Computed values

Crystal & Symmetry & System & Functional & Volume [Å³/atom] & observed \\
\hline
cubic Lu6In2O & #225 & - & vdW-DF2 & 24.9 & - \\
tetragonal Pb2SnCl6 & #136 & - & r²SCAN+rVV10 & 32.4 & - \\
monoclinic InGa2AlP2N2 & #3 & - & DFT (PBEsol) & 16.3 & - \\
tetragonal BaNb5O8 & #83 & +0.75% equibiaxial strain in (001) & DFT (PBEsol) & 12.8 & - \\
Pb2ZnS3 & C2/m & - & r2SCAN meta-GGA & 24.0 & - \\
tetragonal Bi2OS2 & #129 & - & HSE06+D3 & 20.8 & - \\
rhombohedral ScTi3Co3Pd9 & #166 & - & r2SCAN meta-GGA & 14.3 & - \\
Chevrel-phase SrMo6S8 & - & - & r2SCAN meta-GGA & 19.4 & volume = 18.84 Å³/atom (diffraction) \\
VCo2Cu & Fm-3m & - & r2SCAN meta-GGA & 11.4 & - \\
tetragonal BaMgCuAs2 & #119 & - & r2SCAN meta-GGA & 23.1 & - \\
tetragonal Co2B & #140 & - & MACE-MPA-0 (machine-learned potential) & 8.6 & volume = 8.85 Å³/atom (diffraction) \\
monoclinic YSc2Al2N5 & #12 & - & DFT (PBEsol) & 10.8 & - \\
La2Er2In2O & I4/mmm & - & r2SCAN meta-GGA & 27.2 & - \\
rhombohedral NaAg2BiCl6 & #146 & - & PET-OMat-S (machine-learned potential) & 27.1 & - \\
Pd4HgSb12 & Im-3 & - & r²SCAN+rVV10 & 25.2 & - \\
zinc-blende CdO & - & - & r²SCAN+rVV10 & 16.1 & CdO (Fm-3m): volume = 12.95 Å³/atom (diffraction) \\
hexagonal Y6Ag2Ge & #189 & - & r2SCAN meta-GGA & 27.1 & - \\
monoclinic RuO2F & #15 & - & HSE06 hybrid DFT & 12.0 & - \\
tetragonal Y2Ti2Si2C & #139 & - & r2SCAN meta-GGA & 18.4 & - \\
orthorhombic Pb3Ge5 & #25 & - & BEEF-vdW & 31.7 & - \\
Rb5Hg3F12 & P-62m & - & r2SCAN meta-GGA & 19.7 & - \\
triclinic C12H9BrCl2N2O4 & #2 & - & r²SCAN+rVV10 & 11.7 & - \\
orthorhombic Cs2GaTiI6 & #71 & - & r²SCAN+U+rVV10 & 41.4 & - \\
fluorite-type SnO2 & - & - & DFT (PBEsol) & 11.0 & SnO2 (P42/mnm): volume = 11.91 Å³/atom (diffraction) \\
CsCmTe2 & R-3m & - & r²SCAN+rVV10 & 40.2 & - \\
orthorhombic BaSrP2F10 & #44 & - & r2SCAN meta-GGA & 15.9 & - \\
SrPdBi & P-6m2 & - & r²SCAN+rVV10 & 27.4 & - \\
tetragonal Ag5Li3 & #123 & under an applied pressure of 12 GPa & PET-MAD-S 1.6 (machine-learned potential) & 14.2 & - \\
hexagonal SrZn3As3 & #176 & - & r²SCAN+rVV10 & 24.5 & - \\
orthorhombic Sr3RhGe3 & #63 & - & r2SCAN meta-GGA & 25.1 & - \\
orthorhombic MgZn2O3 & #36 & - & r²SCAN+rVV10 & 11.8 & - \\
tetragonal Pt5Cu & #123 & - & DFT-LDA & 14.2 & - \\